Calculated properties

| crystal | symmetry | system | functional | remark | result | expt. |
|---|---|---|---|---|---|---|
| defect chalcopyrite ZnGa2Te4 | I-4 | - | DFT-PBEsol | - | linear CTE α$_{avg}$ (300 K) 8.796 10⁻⁶/K; Gruneisen gamma at 300 K 0.680; isobaric heat capacity C$_{p}$ at T = 300 K 169.19 J/(mol K); entropy at 298.15 K 294.98 J/(mol K) | ZnGa2Te4 (phase not stated): heat capacity = 174.8 J/(mol K) (300 K, smoothed values) |
| A15 Nb$_{3}$Sb | - | - | PET-OMAD-S (machine-learned potential) | - | linear CTE α$_{avg}$ (300 K) 8.023 10⁻⁶/K; Gruneisen gamma at 300 K 1.825; isobaric heat capacity C$_{p}$ at T = 300 K 95.96 J/(mol K); entropy at 298.15 K 131.64 J/(mol K) | Nb0.75Sb0.25 (alloy, Pm-3n): heat capacity = 24.45 J/(mol K) (300 K, heat-pulse calorimetry) |
| rock-salt RbBr | Fm-3m | - | DFT-PBEsol | - | linear CTE α$_{avg}$ (300 K) 39.03 10⁻⁶/K; Gruneisen gamma at 300 K 1.601; isobaric heat capacity C$_{p}$ at T = 300 K 52.18 J/(mol K); entropy at 298.15 K 108.16 J/(mol K) | linear thermal expansion coefficient = 38 10⁻⁶/K (NaCl type), Grüneisen parameter = 1.47 (300 K), heat capacity = 51.5 J/(mol K) (298 K), standard entropy = 108.3 J/(mol K) (298.2 K, heat capacity integration) |
| Al$_{4}$AsP$_{3}$ | P$\bar{4}$3m | - | DFT-PBEsol | - | linear CTE α$_{avg}$ (300 K) 3.144 10⁻⁶/K; Gruneisen gamma at 300 K 0.473; isobaric heat capacity C$_{p}$ at T = 300 K 168.40 J/(mol K); entropy at 298.15 K 182.64 J/(mol K); refractive index difference n$_{e}$ − n$_{o}$ 0.000 | - |
| RhAg$_{3}$ | Pm$\bar{3}$m | - | PET-OMAD-S (machine-learned potential) | - | linear CTE α$_{avg}$ (300 K) 14.85 10⁻⁶/K; Gruneisen gamma at 300 K 2.563; isobaric heat capacity C$_{p}$ at T = 300 K 99.72 J/(mol K); entropy at 298.15 K 155.92 J/(mol K) | - |
| rock-salt BaTe | Fm-3m | - | DFT-PBEsol | - | linear CTE α$_{avg}$ (300 K) 14.71 10⁻⁶/K; Gruneisen gamma at 300 K 1.450; isobaric heat capacity C$_{p}$ at T = 300 K 50.16 J/(mol K); entropy at 298.15 K 100.08 J/(mol K) | standard entropy = 99.6 J/(mol K) (298 K) |
| hexagonal hafnium diboride (HfB2) | - | - | DFT-PBEsol | - | linear CTE α$_{avg}$ (300 K) 4.680 10⁻⁶/K; Gruneisen gamma at 300 K 1.365; isobaric heat capacity C$_{p}$ at T = 300 K 48.30 J/(mol K); entropy at 298.15 K 41.31 J/(mol K) | linear thermal expansion coefficient = 5.5 10⁻⁶/K (AlB2 type, 298 to 1273 K), heat capacity = 49.45 J/(mol K) (AlB2 type), standard entropy = 10.2 cal/(mol K) (298 K) |
| CsCl-type osmium monosilicide (OsSi) | - | - | DFT-PBEsol | - | linear CTE α$_{avg}$ (300 K) 7.250 10⁻⁶/K; Gruneisen gamma at 300 K 2.373; isobaric heat capacity C$_{p}$ at T = 300 K 45.14 J/(mol K); entropy at 298.15 K 52.38 J/(mol K) | - |
| cubic BAs | F-43m | - | PET-OMAD-S (machine-learned potential) | - | linear CTE α$_{avg}$ (300 K) 3.842 10⁻⁶/K; Gruneisen gamma at 300 K 0.730; isobaric heat capacity C$_{p}$ at T = 300 K 34.82 J/(mol K); entropy at 298.15 K 33.16 J/(mol K) | linear thermal expansion coefficient = 4.2 10⁻⁶/K (298 K, X-ray diffraction), Grüneisen parameter = 0.84 (300 K, from expansion and specific heat), heat capacity = 34.98 J/(mol K) (300 K, handbook value), standard entropy = 31.5 J/(mol K) (298 K) |
| beryllium telluride (BeTe) | F$\bar{4}$3m | - | PET-OMAD-S (machine-learned potential) | - | linear CTE α$_{avg}$ (300 K) 6.987 10⁻⁶/K; Gruneisen gamma at 300 K 0.794; isobaric heat capacity C$_{p}$ at T = 300 K 41.26 J/(mol K); entropy at 298.15 K 53.12 J/(mol K) | linear thermal expansion coefficient = 7.66 10⁻⁶/K (300 K, handbook value) |
| rock-salt RbH | Fm-3m | - | DFT-PBE | doubtful | linear CTE α$_{avg}$ (300 K) 42.84 10⁻⁶/K; Gruneisen gamma at 300 K 1.224; isobaric heat capacity C$_{p}$ at T = 300 K 41.78 J/(mol K); entropy at 298.15 K 64.60 J/(mol K) | - |
| B2 NiBe | - | - | DFT-PBEsol | - | linear CTE α$_{avg}$ (300 K) 9.871 10⁻⁶/K; Gruneisen gamma at 300 K 1.542; isobaric heat capacity C$_{p}$ at T = 300 K 39.90 J/(mol K); entropy at 298.15 K 36.22 J/(mol K) | - |
| B1 sodium iodide (NaI) | - | - | DFT-PBE | - | linear CTE α$_{avg}$ (300 K) 45.93 10⁻⁶/K; Gruneisen gamma at 300 K 1.788; isobaric heat capacity C$_{p}$ at T = 300 K 52.74 J/(mol K); entropy at 298.15 K 101.12 J/(mol K) | linear thermal expansion coefficient = 48 10⁻⁶/K (NaCl type), Grüneisen parameter = 1.59 (298.15 K, thermodynamic), heat capacity = 52.1 J/(mol K) (298.15 K, evaluated compilation), standard entropy = 98.6 J/(mol K) (298 K) |
| thortveitite-type indium disilicate (In2Si2O7) | - | - | DFT-PBEsol | - | linear CTE α$_{avg}$ (300 K) 2.172 10⁻⁶/K; Gruneisen gamma at 300 K 0.438; isobaric heat capacity C$_{p}$ at T = 300 K 189.5 J/(mol K); entropy at 298.15 K 189.6 J/(mol K) | - |
| Lu$_{2}$YNa$_{3}$S$_{6}$ | C2/m | - | PET-OMAD-S (machine-learned potential) | - | linear CTE α$_{avg}$ (300 K) 5.382 10⁻⁶/K; Gruneisen gamma at 300 K 0.385; isobaric heat capacity C$_{p}$ at T = 300 K 282.4 J/(mol K); entropy at 298.15 K 401.8 J/(mol K) | - |
| carbon (C) | Fd$\bar{3}$m | - | DFT-PBEsol | - | linear CTE α$_{avg}$ (300 K) 1.034 10⁻⁶/K; Gruneisen gamma at 300 K 0.753; isobaric heat capacity C$_{p}$ at T = 300 K 6.297 J/(mol K); entropy at 298.15 K 2.351 J/(mol K) | linear thermal expansion coefficient = 1 10⁻⁶/K (diamond, below 500 C), Grüneisen parameter = 1.1 (diamond, 293 K, from expansion), heat capacity = 6.03 J/(mol K) (diamond, 293 K, CVD diamond), standard entropy = 0.568 cal/(mol K) (diamond, 298 K) |
| copper (Cu) | - | - | DFT-PBEsol | - | linear CTE α$_{avg}$ (300 K) 14.24 10⁻⁶/K; Gruneisen gamma at 300 K 2.039; isobaric heat capacity C$_{p}$ at T = 300 K 24.25 J/(mol K); entropy at 298.15 K 31.29 J/(mol K) | linear thermal expansion coefficient = 17.7 10⁻⁶/K (fcc, 298 to 573 K), Grüneisen parameter = 1.96 (derived from expansion, compressibility and heat capacity), heat capacity = 24.1 J/(mol K) (fcc, 293 K), standard entropy = 33.15 J/(mol K) (298.15 K) |
| B1 lanthanum phosphide (LaP) | - | - | DFT-PBEsol | - | linear CTE α$_{avg}$ (300 K) 9.126 10⁻⁶/K; Gruneisen gamma at 300 K 1.456; isobaric heat capacity C$_{p}$ at T = 300 K 47.80 J/(mol K); entropy at 298.15 K 66.48 J/(mol K) | heat capacity = 44.36 J/(mol K) (single crystal, 300 K, relaxation calorimetry) |
| CdCa | R$\bar{3}$m | - | DFT-PBEsol | - | linear CTE α$_{avg}$ (300 K) 20.20 10⁻⁶/K; Gruneisen gamma at 300 K 1.432; isobaric heat capacity C$_{p}$ at T = 300 K 50.72 J/(mol K); entropy at 298.15 K 90.18 J/(mol K) | - |
| delafossite CuInO$_{2}$ | R$\bar{3}$m | - | DFT-PBEsol | - | linear CTE α$_{avg}$ (300 K) 3.874 10⁻⁶/K; Gruneisen gamma at 300 K 0.598; isobaric heat capacity C$_{p}$ at T = 300 K 80.88 J/(mol K); entropy at 298.15 K 97.44 J/(mol K) | - |
| KH | Fm-3m | - | DFT (LDA) | doubtful | linear CTE α$_{avg}$ (300 K) 29.05 10⁻⁶/K; Gruneisen gamma at 300 K 1.032; isobaric heat capacity C$_{p}$ at T = 300 K 37.52 J/(mol K); entropy at 298.15 K 48.00 J/(mol K) | linear thermal expansion coefficient = 36 10⁻⁶/K (300 to 673 K), heat capacity = 37.91 J/(mol K) |
| ilmenite lithium niobate (LiNbO3) | - | - | DFT-PBEsol | - | linear CTE α$_{avg}$ (300 K) 19.86 10⁻⁶/K; CTE perpendicular to c at 300 K 13.55 10⁻⁶/K; linear thermal expansion coefficient parallel to the c axis at 300 K 32.48 10⁻⁶/K; Gruneisen gamma at 300 K 1.697; isobaric heat capacity C$_{p}$ at T = 300 K 98.00 J/(mol K); entropy at 298.15 K 92.55 J/(mol K) | LiNbO3 (R3c): linear thermal expansion coefficient = 10 10⁻⁶/K (273 to 673 K, mean linear coefficient), linear thermal expansion coefficient = 15.4 10⁻⁶/K (in the basal plane, linear coefficient of a quadratic expansion fit), linear thermal expansion coefficient = 4 10⁻⁶/K (along c, 300 K), heat capacity = 96 J/(mol K); LiNbO3 (hexagonal, R3c): standard entropy = 85.4 J/(mol K) (298 K) |
| AlB2-type titanium diboride (TiB2) | P6/mmm | - | DFT-PBEsol | - | linear CTE α$_{avg}$ (300 K) 4.648 10⁻⁶/K; Gruneisen gamma at 300 K 1.279; isobaric heat capacity C$_{p}$ at T = 300 K 43.65 J/(mol K); entropy at 298.15 K 26.889 J/(mol K) | linear thermal expansion coefficient = 8.1 10⁻⁶/K (298 to 1573 K), heat capacity = 42.87 J/(mol K) (polycrystal, 293 K, evaluated fit to published specific heat data), standard entropy = 28.49 J/(mol K) (AlB2 type, 298 K) |
| rock salt rubidium fluoride (RbF) | - | - | DFT-PBEsol | - | linear CTE α$_{avg}$ (300 K) 34.63 10⁻⁶/K; Gruneisen gamma at 300 K 1.661; isobaric heat capacity C$_{p}$ at T = 300 K 50.62 J/(mol K); entropy at 298.15 K 80.84 J/(mol K) | linear thermal expansion coefficient = 27 10⁻⁶/K (rock-salt), Grüneisen parameter = 1.427 (rock salt, 300 K, pulse ultrasonic), heat capacity = 50.5 J/(mol K) (B1, 298.15 K), standard entropy = 73.7 J/(mol K) (298 K) |
| ZnLa | Pm$\bar{3}$m | - | DFT-PBEsol | - | linear CTE α$_{avg}$ (300 K) 11.80 10⁻⁶/K; Gruneisen gamma at 300 K 1.132; isobaric heat capacity C$_{p}$ at T = 300 K 50.98 J/(mol K); entropy at 298.15 K 95.82 J/(mol K) | - |
| zinc selenide (ZnSe) | - | - | DFT-PBEsol | - | linear CTE α$_{avg}$ (300 K) 7.505 10⁻⁶/K; Gruneisen gamma at 300 K 0.838; isobaric heat capacity C$_{p}$ at T = 300 K 47.56 J/(mol K); entropy at 298.15 K 72.38 J/(mol K) | linear thermal expansion coefficient = 7.57 10⁻⁶/K (polycrystal, 293 to 443 K), Grüneisen parameter = 0 (zincblende, low-temperature limit, from thermal expansion), heat capacity = 51.2 J/(mol K) (polycrystal, CVD), standard entropy = 72.12 J/(mol K) (298 K, from fit to measured heat capacities, calorimetry) |
| zinc blende beryllium selenide (BeSe) | F$\bar{4}$3m | - | DFT-PBE | - | linear CTE α$_{avg}$ (300 K) 7.402 10⁻⁶/K; Gruneisen gamma at 300 K 0.884; isobaric heat capacity C$_{p}$ at T = 300 K 40.02 J/(mol K); entropy at 298.15 K 43.68 J/(mol K) | - |
| rock salt calcium selenide (CaSe) | - | - | DFT-PBEsol | - | linear CTE α$_{avg}$ (300 K) 14.59 10⁻⁶/K; Gruneisen gamma at 300 K 1.464; isobaric heat capacity C$_{p}$ at T = 300 K 48.48 J/(mol K); entropy at 298.15 K 69.68 J/(mol K) | heat capacity = 48.1 J/(mol K) (B1, 298.15 K), standard entropy = 67 J/(mol K) (B1, 298.15 K) |
| Cd$_{4}$SrBaAs$_{4}$ | C2/m | - | PET-OMAD-S (machine-learned potential) | - | linear CTE α$_{avg}$ (300 K) 15.61 10⁻⁶/K; Gruneisen gamma at 300 K 1.480; isobaric heat capacity C$_{p}$ at T = 300 K 247.5 J/(mol K); entropy at 298.15 K 430.5 J/(mol K) | - |
| ZnTe | F-43m | at 1.5 GPa | PET-OMAD-S (machine-learned potential) | - | linear CTE α$_{avg}$ (300 K) 6.484 10⁻⁶/K; Gruneisen gamma at 300 K 0.743; isobaric heat capacity C$_{p}$ at T = 300 K 48.08 J/(mol K); entropy at 298.15 K 80.66 J/(mol K) | ZnTe (F-43m) at ambient pressure: standard entropy = 79.496 J/(mol K); ZnTe (cubic, F-43m) at ambient pressure: heat capacity = 51 J/(mol K) (300 K); ZnTe (sphalerite, F-43m) at ambient pressure: linear thermal expansion coefficient = 8.19 10⁻⁶/K (300 K); ZnTe (zincblende, F-43m) at ambient pressure: Grüneisen parameter = 0.07 (low-temperature limit, from thermal expansion) |
| rock-salt ScN | Fm-3m | - | PET-OMAD-S (machine-learned potential) | - | linear CTE α$_{avg}$ (300 K) 7.841 10⁻⁶/K; Gruneisen gamma at 300 K 1.636; isobaric heat capacity C$_{p}$ at T = 300 K 37.82 J/(mol K); entropy at 298.15 K 29.62 J/(mol K) | linear thermal expansion coefficient = 8.1 10⁻⁶/K (Debye-Scherrer X-ray diffraction), heat capacity = 37.1 J/(mol K) (298.15 K), standard entropy = 29.7 J/(mol K) (cubic, 298 K) |
| galena (lead sulfide) (PbS) | Fm$\bar{3}$m | - | PET-OMAD-S (machine-learned potential) | - | linear CTE α$_{avg}$ (300 K) 22.45 10⁻⁶/K; Gruneisen gamma at 300 K 2.293; isobaric heat capacity C$_{p}$ at T = 300 K 50.70 J/(mol K); entropy at 298.15 K 92.40 J/(mol K) | linear thermal expansion coefficient = 20.27 10⁻⁶/K (rock salt), Grüneisen parameter = 1.94 (galena), heat capacity = 11.83 cal/(mol K) (298 K), standard entropy = 91.3 J/(mol K) (cubic, 298 K) |